First-principles data

When CaF$_{2}$ (calcium difluoride) in Fm$\bar{3}$m (under biaxial strain of -1% in the (001) plane) is calculated with PBE, the average volume per atom is 13.7 Å3/atom. Experimentally, unstrained CaF2 (Fm-3m) has a volume of 13.59 Å³/atom (diffraction).
When CrP$_{2}$ (chromium diphosphide) in Pnnm (spin-restricted) is calculated with r²SCAN+rVV10, the density is 4.56 g/cm³, the cohesive energy is 3.77 eV atom⁻¹ and the DOS(E$_{F}$) is 0.855 per eV per atom.
When Mg$_{2}$O$_{6}$TaTl in R3 is calculated with r2SCAN, the r2SCAN electronic dielectric constant is 4.51.
When LuAsO4 in I41/amd is calculated with PET-OMAD-S (machine-learned potential), the average volume per atom is 13.1 Å3/atom. As measured, it has a volume of 12.53 Å³/atom (diffraction).
We ran r2SCAN on AlBeNb$_{2}$V$_{4}$ in P4/mmm and found that its total magnetic moment per atom is 0.00 Bohr magnetons per atom.
When PtRu$_{3}$ in Pmmm is calculated with r2SCAN, the electronic DOS in a window of about ±0.2 eV centered on the Fermi energy is 1.010 states/eV per atom, the mean magnitude of the group velocity on the Fermi surface is 4.867 10⁵ m/s, the directionally averaged bare plasma frequency is 8.112 eV and the direction-averaged resistivity scaling figure of merit (ρ$_{0λ}$) is 4.563 10⁻¹⁶ Ω m².
We ran r2SCAN on Cs$_{3}$F$_{4}$O$_{5}$V$_{2}$ in P1 and found that its formation energy ΔE$_{cp}$ relative to the most competing phases is 49 meV per atom.
When delafossite CuGaO2 in R-3m (+3.6% uniaxial strain along [0001], other dimensions held) is calculated with HSEsol, the computed lowest direct bandgap is 3.342 eV. In the lab, unstrained CuGaO2 (Pna21) shows a band gap of 1.47 eV (powder, diffuse reflectance absorption edge).
When AlBN2 in R3m (-3% biaxial strain in the (11-20) plane) is calculated with PBEsol, the compression modulus is 289 GPa.
When BiNbO4 in C2/c is calculated with DD-r²SCANH with spin-orbit coupling, the DD-r2SCANH minimum direct gap minus fundamental gap is 0.07 eV.
We ran PBEsol on Y$_{2}$C (yttrium hypocarbide) in R$\bar{3}$m (at 4.5 GPa) and found that its basal-plane resistivity due to electron-phonon scattering at room temperature is 40.46 μΩ-cm, its c-axis electron-phonon resistivity at room temperature is 80.30 μΩ-cm, its electron-phonon coupling constant λ is 0.304 and its electron mean free path λ (300 K) is 3.834 nm. Measurements on Y2C (R-3m) at ambient pressure find a resistivity of 446 μΩ cm (293 K).
When wurtzite cadmium monosulfide in P6$_{3}$mc is calculated with revPBE, the computed energy band gap is 1.35 eV. As measured, it has a band gap of 2.4 eV (295 K).
When RaTeI in Pnma is calculated with r²SCAN+rVV10, the computed E$_{P}$ at the smallest direct gap is 5.66 eV.
We ran r2SCAN on CNRuTi in P3m1 and found that its average volume per atom is 12.1 Å3/atom.
We ran r2SCAN on BeH$_{3}$K in I4/mmm and found that its ΔE$_{f}$ is -0.28 eV atom⁻¹.
When F$_{2}$GeLa$_{2}$ in P$\bar{3}$m1 is calculated with r²SCAN+rVV10, the total magnetic moment per atom is 0.00 Bohr magnetons per atom.
We ran r²SCAN+rVV10 on ordered Na$_{0.5}$Li$_{0.5}$Cl in P4/mmm and found that its computed energy band gap is 6.42 eV.
When B2 PdCu in Pm-3m (+2% uniaxial strain along [110]) is calculated with LDA (remark: doubtful), the electronic DOS in a window of about ±0.2 eV centered on the Fermi energy is 0.712 states/eV per atom.
When Ba$_{2}$O$_{6}$SrW in I4/m is calculated with r²SCANh, the total magnetic moment per atom is 0.00 Bohr magnetons per atom.
We ran r2SCAN on PtScZn$_{2}$ in Fm$\bar{3}$m and found that its compression modulus is 141 GPa.
We ran r²SCAN+rVV10 on TiOCl (titanium(III) oxide chloride) in Pmmn and found that its E$_{exfol}$ is 14.3 meV/Å².
When FeZr$_{2}$ in I4/mcm is calculated with PET-OMAD-S (machine-learned potential) (remark: without LO-TO splitting), the top zone-centre optical mode is 203 cm-1.
When CaPb$_{2}$Tl$_{2}$ in Cmmm is calculated with r²SCAN+rVV10, the energy released on N$_{2}$ uptake is 1.79 eV per molecule.
We ran r2SCAN on OsRuTi$_{2}$ in Fm$\bar{3}$m and found that its ΔE$_{f}$ is -0.82 eV atom⁻¹.
We ran PBE on Mo$_{2}$NbTi in Cmmm (lattice parameters set to NbWMo$_{2}$ values) and found that its electronic DOS in a window of about ±0.2 eV centered on the Fermi energy is 1.124 states/eV per atom and its mean magnitude of the group velocity on the Fermi surface is 3.765 10⁵ m/s.
When BaThO$_{3}$ (barium thorium oxide) in Pnma is calculated with HSE06, the computed energy band gap is 5.56 eV.
When zinc blende indium monophosphide (under biaxial strain of -0.75% in the (001) plane) is calculated with PET-OMat-S+D3(BJ) (machine-learned potential), the strain-induced change in total energy is 0.779 meV per atom and the mean in-plane stress (negative in compression) is -0.640 GPa.
When rock salt tantalum(IV) carbide in Fm$\bar{3}$m (at 2.5 GPa) is calculated with TPSS, the electronic DOS in a window of about ±0.2 eV centered on the Fermi energy is 0.312 states/eV per atom and the mean magnitude of the group velocity on the Fermi surface is 9.649 10⁵ m/s.
When C$_{2}$TaTi in P4/mmm is calculated with PBEsol, the basal-plane resistivity due to electron-phonon scattering at room temperature is 14.07 μΩ-cm, the c-axis electron-phonon resistivity at room temperature is 12.85 μΩ-cm, the electron-phonon coupling constant λ is 0.478 and the electron mean free path λ (300 K) is 7.149 nm.
When Al (aluminium) in Fm$\bar{3}$m is calculated with PBE, the average volume per atom is 16.5 Å3/atom. Experimentally, it has a volume of 16.41 Å³/atom (diffraction).
When ordered NbFeSb$_{0.75}$As$_{0.25}$ in P$\bar{4}$3m is calculated with PBEsol, the density is 8.681 g/cm³, the mean NN distance is 2.510 angstrom, the cell length a is 5.829 angstrom, the mean interatomic distance between antimony and its 4 nearest neighbouring atoms is 2.539 angstrom and the mean interatomic distance between arsenic and its 4 nearest neighbouring atoms is 2.480 angstrom.
When Sr2ScAlO5 in Ima2 is calculated with r2SCAN, the shear modulus is 70 GPa and the E is 176 GPa.